Calculated properties

Mn3FeS4 (space group Pmn21) / r2SCAN meta-GGA / maximum on-site magnetic moment 4.12 μ_B / magnetic polarization J 0.07 T / energy advantage of parallel spin alignment over the best alternative arrangement -197 meV per magnetic atom
perovskite EuNiO₃ (space group Pnma, orthorhombic) / HSE06 hybrid DFT / size of the largest magnetic moment inside any europium atomic sphere 5.91 μ_B / size of the largest magnetic moment inside any nickel atomic sphere 1.17 μ_B
Y₂Ir₄Ga₃Al (space group P4̄m2, tetragonal) / r2SCAN meta-GGA / occupation n_4d per Y atom 1.8 / band center ε_4d − EF of occupied Y states -2.92 eV / occupation n_5d per Ir atom 8.1 / band center ε_5d − EF of occupied Ir states -2.73 eV / occupation n_4s per Ga atom 1.1 / band center ε_4s − EF of occupied Ga states -7.41 eV
Ca₆Ga₂N (space group Fm3̄m, cubic) / r2SCAN meta-GGA / volume 26.4 A^3/atom
Ag₂Se₃ (space group Immm, orthorhombic) / HSE06 hybrid DFT (remark: doubtful: it includes the strain energy of another functional's geometry) / formation energy per atom 0.12 eV/atom
K₅NaCl₆ (space group C2/m, monoclinic) / r²SCAN+rVV10 / E_hull 14 meV/atom / cohesive energy 3.39 eV/atom / volumetric mass density 2.07 g/cm³
kesterite Cu2ZnGeS4 (space group I-4), Rh substituting for Cu (site 1 of 2), 1 in 10 / MACE-MPA-0 (machine-learned potential) / energy of substitution 1.26 eV
rhombohedral lithium tantalate, interstitial nitrogen (Nᵢ) diffusion, charge state +3 / RPA+ on HSE06's orbitals (remark: In earlier runs, with structures that HSE06 relaxed itself, its barrier was 0.95 eV, so r2SCAN's may not suit this or the later methods; this method missed its lab check) / activation energy for migration in the (0 0 1) plane 0.89 eV
Cs₄KMg₃F₁₂ (space group Im3̄m, cubic) / r2SCAN meta-GGA / absorption cross section per unit volume of a small sphere in water from 400 to 700 nm 0.10 μm²/μm³ / absorption cross section per unit volume of a small sphere in water from 700 to 1350 nm 1.2 μm²/μm³
BaOsO₄I (space group C2/m, monoclinic) / r²SCAN+rVV10 / energy separation to the next valence band of the same spin 0.75 eV
crystalline Ta3HfN4 on amorphous Al2O3 with 7 O/nm² between them / r2SCAN meta-GGA (remark: a learned potential made the glass; this method failed its lab check) / effective work function (EWF) 5.220 eV
triclinic Te₃SeO₈(001)/monoclinic Y₂SiO₅(201̄) heterointerface / r²SCAN+rVV10 with HSE06 band edges / valence band offset Ev(Te₃SeO₈) − Ev(Y₂SiO₅) 0.44 eV / conduction band offset Ec(Te₃SeO₈) − Ec(Y₂SiO₅) -2.20 eV
Mg₃HgS₂Br₄ (space group C2/m, monoclinic) / a hybrid's calculation of manganese's light (HSE06 ΔSCF on r²SCAN+U's structure, scaled to measurement) / photon energy of Mn(II) emission 1.64 eV
Mg₄ZnCdS₆ (space group C2/m, monoclinic), under 10 GPa pressure / PET-OMAD-S (machine-learned potential) / volume 15.8 A^3/atom
PtZn₂Al₆ (space group Immm, orthorhombic) / r2SCAN meta-GGA / absorption cross section per unit volume of a small sphere in water from 400 to 700 nm 8.2 μm²/μm³ / absorption cross section per unit volume of a small sphere in water from 700 to 1350 nm 9.2 μm²/μm³
RaSiN₂ (space group Cmce, orthorhombic) / r²SCAN + spin-orbit coupling / valence-band spin splitting Δv 0.00 meV / spin-splitting parameter α of the valence band 0.00 eV Å / spin splitting of the conduction band 0.00 meV / spin-splitting coefficient α for conduction electrons 0.00 eV Å
amorphous Al60La40 oxide / r²SCAN+rVV10 (remark: a learned potential made the glass; this method failed its lab check; its conductivities tend to be low) / Allen–Feldman thermal conductivity κAF at T = 100 K 0.393 W m-1 K-1 / Allen–Feldman thermal conductivity κAF at T = 150 K 0.561 W m-1 K-1 / Allen–Feldman thermal conductivity κAF at T = 200 K 0.684 W m-1 K-1 / Allen–Feldman thermal conductivity κAF at T = 250 K 0.771 W m-1 K-1 / Allen–Feldman thermal conductivity κAF at T = 400 K 0.913 W m-1 K-1 / Allen–Feldman thermal conductivity κAF at T = 500 K 0.958 W m-1 K-1
RhO2 (space group P42/mnm) / r2SCAN meta-GGA / logarithmic volume derivative of the magnetic moment 1.46 / bulk modulus 257 GPa
CaSn(BO3)2 (space group R-3), electrons / r²SCAN + spin-orbit coupling / thermoelectric power at 300 K and a carrier density of 1e+18 cm⁻³ -453 μV/K / thermoelectric power at 300 K and a carrier density of 1e+19 cm⁻³ -260 μV/K / thermoelectric power at 300 K and a carrier density of 1e+20 cm⁻³ -98 μV/K / thermoelectric power at 300 K and a carrier density of 1e+21 cm⁻³ -31 μV/K
LaAc₃S₆ (space group R3̄, rhombohedral) / r²SCAN+rVV10 / E_hull 89 meV/atom / cohesive energy 5.89 eV/atom / volumetric mass density 5.18 g/cm³ / formation energy with SOC -2.463 eV/atom
Ga₂SbNAs₂ (space group P3m1, trigonal), in the Ga₂AlNAs₂ lattice / vdW-DF2 / near-Fermi-level density of states (DOS, window half-width ≈ 0.4 eV) 0.407 states/eV per atom
WMo₃SSe₇ (space group P3m1, trigonal), under 3 GPa pressure / GFN1-xTB (tight binding) / minimum optical phonon frequency ω_min at the Γ point (imaginary modes negative) 18.73 cm^-1
Cr3Ge (space group Pm-3n) / DFT (PBEsol) / near-Fermi-level density of states (DOS, window half-width ≈ 0.2 eV) 0.752 states/eV per atom
Ca2H2BrI (space group P4mm), on the lattice of Sr2H2BrI / r2SCAN meta-GGA / static dielectric constant ε0 15.0
tugtupite (Na₄BeAlSi₄O₁₂Cl), evaluated at temperature T = 600 K / r2SCAN meta-GGA / frequency ω at which the normalized cumulative κL of 100 nm grains reaches 50% 64 cm^-1 / frequency ω at which the normalized cumulative κL of 100 nm grains reaches 90% 484 cm^-1
MgLa₂Ni₄Sb₃ (space group P4̄m2, tetragonal), neutral antimony vacancy (4-fold site), 30-atom host supercell / r²SCAN+rVV10 / near-Fermi-level density of states (DOS, window half-width ≈ 0.4 eV) 0.694 states/eV per atom
KNaFe₂Br₈ (space group P3̄, trigonal) / r²SCAN+U+rVV10 / energy separation to the next valence band of the same spin 0.00 eV
Fm-3m ZrC(100) on Fm-3m Li3Sb(111) / r²SCAN+rVV10 (remark: this method failed a lab check: work of separation) / ideal work of separation (W_sep) 1.09 J/m2
Hf₃Cu₄Ge₂ (space group P6̄2m, hexagonal) / r2SCAN meta-GGA / absorption cross section per unit volume of a small sphere in water from 400 to 700 nm 12 μm²/μm³ / absorption cross section per unit volume of a small sphere in water from 700 to 1350 nm 5.0 μm²/μm³
C8H20S2Si2 (space group P-1) / r²SCAN+rVV10 / hole mass mh at 3 degrees from [111̄] 3.6 m_e / effective hole mass along a direction 21° from the a axis 12 m_e / hole mass mh at 12 degrees from [111] 20 m_e
Ca₂BN₂H (space group I4/mmm, tetragonal) / r²SCAN0 / formation energy per atom -0.91 eV/atom
Bi3O3(AsO4) (space group R3m), holes / HSE06 + spin-orbit coupling / peak thermoelectric power factor per relaxation time at 300 K 22 ×10¹⁰ W/(m K² s) / peak thermoelectric power factor per relaxation time at 600 K 38 ×10¹⁰ W/(m K² s) / peak thermoelectric power factor per relaxation time at 900 K 47 ×10¹⁰ W/(m K² s)